With DFT (r2SCAN), we obtain for johachidolite AlCaB3O7 a low-frequency dielectric constant of 11.1. Calculations on electrons in BaAg2ZrS4 in I222 with HSE06 + SOC yield a Seebeck coefficient at 900 K and a carrier concentration of 1e+18 cm⁻³ of -681 uV/K, a Seebeck coefficient at 900 K and a carrier concentration of 1e+19 cm⁻³ of -483 uV/K, a Seebeck coefficient at 900 K and a carrier concentration of 1e+20 cm⁻³ of -290 uV/K and a Seebeck coefficient at 900 K and a carrier concentration of 1e+21 cm⁻³ of -127 uV/K. With SevenNet-l3i5 (machine-learned potential), we obtain for Sr4CaCdN2Bi2 in No. 123 a B_0 of 45 GPa. Calculations on osarsite (OsAsS) in P21/c with DFT (r2SCAN) yield a mean atomic volume of 16.4 Å³/atom. With DFT (r2SCAN), we obtain for Ti2Fe2Rh2InAl in P-4m2 a B_0 of 159 GPa. Calculations on I-42d AgAlS2(101) on I-42d MgSiAs2(101), fit 2 with r²SCAN+rVV10 yield a shortest cross-interface distance d_min of 2.40 Å. Calculations on a phosphorus vacancy (V_P) in Ca4SrP8 in No. 12 (Wyckoff position 4i (0.45, 0, 0.34), at the chemical potential limit that most favours the defect) with r²SCAN with HSE06 band edges yield a defect formation energy ΔH_D,q (q = +3, E_F = E_V) of 1.01 eV, a defect formation energy ΔH_D,q (q = +2, E_F = E_V) of 0.42 eV, a defect formation energy ΔH_D,q (q = +1, E_F = E_V) of 0.39 eV, a defect formation energy ΔH_D,q (q = 0, E_F = E_V) of 2.23 eV and a defect formation energy ΔH_D,q (q = -1, E_F = E_V) of 4.16 eV. With DFT (r2SCAN), we obtain for the complex formed by a single vacancy and a substitutional phosphorus dopant (V_Si–P_Si) in Si (silicon) a pair binding energy (positive means attraction) for (P_Si–V_Si)^+1 from P_Si^+1 + V_Si^0 of 0.82 eV and a pair binding energy (positive means attraction) for (P_Si–V_Si)^0 from P_Si^+1 + V_Si^-1 of 1.23 eV. Calculations on β-germanium nitride in No. 176 with r²SCAN0 yield a computed energy band gap of 4.99 eV. With DFT (r2SCAN), we obtain for CuCoHf2Ge2 in No. 156 an elastic stiffness C11 of 285 GPa, an elastic stiffness C12 of 120 GPa, an elastic stiffness C13 of 91.3 GPa, an elastic stiffness C33 of 233 GPa, an elastic stiffness C44 of 104 GPa and an elastic stiffness C14 of 5.0 GPa. With DFT (r2SCAN), we obtain for Sn3CuRh4Sr2 in No. 115 an EFG tensor eigenvalue V_zz for Sr of 0.80 ×10²¹ V/m², a η_Q(Sr) of 0.32, an abs(C_Q) for Sr of 5.90 MHz, a highest zero-field quadrupole resonance frequency of the Sr nuclei of 0.975 MHz, an EFG tensor eigenvalue V_zz for Cu of -0.20 ×10²¹ V/m² and a η_Q(Cu) of 0.00. Calculations on V2CaK3O8 in No. 12 with hybrid DFT (HSE06) yield a computed lowest direct bandgap of 2.57 eV. Calculations on silicon-site arsenic (As_Si) in glassy SiO2 (mean value for the sites sampled) with hybrid DFT (HSE06) (remark: this method failed its lab check; a learned potential made the glass; HSE06 spreads holes too much in silica) yield a (+1/0) thermodynamic transition level above the valence band edge of 3.87 eV, a (+1/0) thermodynamic transition level below the conduction band edge of 3.63 eV, a (0/-1) thermodynamic transition level above the valence band edge of 3.91 eV, a (0/-1) thermodynamic transition level below the conduction band edge of 3.59 eV, a (+1/-1) thermodynamic transition level above the valence band edge of 3.89 eV and a (+1/-1) thermodynamic transition level below the conduction band edge of 3.61 eV. Calculations on Ni3Zn2As in R-3m with DFT (r2SCAN) yield an ε_1 at 633 nm of -5.8 and an optical dielectric constant (imaginary part, 633 nm) of 17. Calculations on MgBa2H6 in No. 164 with DFT (r2SCAN) yield a distance to the convex hull of 0.0 meV per atom, an E_coh per atom of 2.77 eV/atom and a crystallographic density D_x of 3.99 g/cm3. Calculations on MgCO3 (magnesium carbonate) in No. 62 with DFT (r2SCAN) yield a rigidity modulus of 59.9 GPa, a Young's modulus of elasticity of 152 GPa, a Poisson ratio (ν) of 0.27, a crystallographic density D_x of 2.92 g/cm3, a bulk modulus of elasticity of 110 GPa and a universal anisotropy factor A_U of 0.42. Measurements on MgCO3 (calcite-type rhombohedral, R-3c) find a bulk modulus of 108 GPa (300 K, powder XRD in diamond-anvil cell). Measurements on MgCO3 (magnesite, R-3c) find a shear modulus of 68 GPa, a Young's modulus of 169.7 GPa, a Poisson's ratio of 0.247 and a density of 3.01 g/cm³ (at STP).